Calculated properties

1. AgCuHgSiS4 in I-4, free carriers (electrons): HSE06 with spin–orbit coupling highest power factor over relaxation time (300 K) 3.8 ×10¹⁰ W/(m K² s), highest power factor over relaxation time (600 K) 14 ×10¹⁰ W/(m K² s), highest power factor over relaxation time (900 K) 26 ×10¹⁰ W/(m K² s)
2. ordered W0.25Mo0.75Te0.5S1.5 in P-6m2, at a temperature of 600 K: r2SCAN+rVV10 (remark: metallic, and in good metals electrons carry most of the heat; the lattice part leaves out scattering by electrons, so may be too high) lattice thermal conductivity within one 100 nm grain (a) 21 W/(m K), lattice thermal conductivity within one 100 nm grain (b) 21 W/(m K), lattice thermal conductivity within one 100 nm grain (c) 0.23 W/(m K)
3. Mn2TiGe in Fm-3m, double counting: fixed, bands: pbesol, kelvin: 600: PBEsol+DMFT at 600 K with a fixed double counting, paramagnetic paramagnet's gap by DMFT 0.0 eV, mass enhancement by DMFT 2.51, electronic heat capacity coefficient γ by DMFT, per formula unit 33.2 mJ/(mol K²), lasting local moment by DMFT 1.28 μB, instantaneous local moment by DMFT 2.34 μB
4. Mn6OF11 in C2: r2SCAN+U elastic constant (C44) 24.0 GPa, elastic constant (C55) 46.7 GPa, elastic constant (C66) 23.2 GPa, elastic constant (C15) 1.5 GPa, elastic constant (C25) 28.6 GPa, elastic constant (C35) 3.2 GPa
5. Mg8Pd2Cu in C2/m: DFT-r2SCAN absorption of a small sphere in water (400 to 700 nm) 17 μm²/μm³, absorption of a small sphere in water (700 to 1350 nm) 2.5 μm²/μm³
6. langbeinite-type Rb2Ca2(SO4)3: DFT-r2SCAN r2SCAN gap without the coupling 6.22 eV
7. MgFe2B2 in I4/mmm: SevenNet-l3i5 (machine-learned potential) volume 10.3 Å³ per atom
8. 2H-AgGaO2 in P63/mmc: DFT-r2SCAN volume 12.0 Å³ per atom [measured: AgGaO2 (Pna21): volume 13.59 Å³/atom (293 K, diffraction)]